Y2SbTe [No. 166] / r2SCAN meta-GGA / cell volume per atom: 29.7 Å3/atom
C36 ZrFe2 [No. 194] / r2SCAN meta-GGA / cell volume per atom: 15.0 Å3/atom; vs observed: ZrFe2 (Fd-3m): volume = 14.83 Å³/atom (diffraction)
TiCuGe [No. 189] / r2SCAN meta-GGA / cell volume per atom: 14.5 Å3/atom
C10H10O4Te2 [No. 2] / rVV10 / cell volume per atom: 11.3 Å3/atom
Cs5AsP4S12 [No. 84] / r2SCAN+rVV10 / cell volume per atom: 29.6 Å3/atom; vs observed: volume = 30.63 Å³/atom (293 K, diffraction)
WNi7 [Fm-3m], +0.8% uniaxial strain along [111] / SevenNet-l3i5 (machine-learned potential) / cell volume per atom: 11.3 Å3/atom
Hf(CN2)2 (hafnium carbodiimide) [No. 14] / r2SCAN meta-GGA / cell volume per atom: 16.6 Å3/atom
WN (tungsten mononitride) [No. 12] / GGA-PBEsol / cell volume per atom: 10.7 Å3/atom; vs observed: WN (P-6m2): volume = 10.23 Å³/atom (diffraction)
SrLaAgZn [No. 8] / PET-MAD-S 1.6 (machine-learned potential) / cell volume per atom: 29.2 Å3/atom
Ni3O2(BO3) [No. 55] / HSE06 hybrid DFT / cell volume per atom: 9.0 Å3/atom
CoPdRh2O6 [No. 65] / r2SCAN+U / cell volume per atom: 10.9 Å3/atom
BeZnSnPbAs4 [No. 82] / HSE06 hybrid DFT / cell volume per atom: 24.3 Å3/atom
Mg2BeHgZn2Te6 [C2] / PET-OMat-S (machine-learned potential) / cell volume per atom: 30.9 Å3/atom
Nb2N [R-3m] / TPSS / cell volume per atom: 13.8 Å3/atom
Y3Rh4In4 [No. 71] / r2SCAN meta-GGA / cell volume per atom: 21.1 Å3/atom
InAl3SbAs3 [No. 6] / HISS / cell volume per atom: 25.4 Å3/atom